1. L21 Co2FeGe: RPBE spin moment per Co atom 1.45 μ_B, spin moment per Fe atom 2.95 μ_B [measured: ordered moment = 2.56 μB (for Fe, 5 K, powder neutron diffraction)]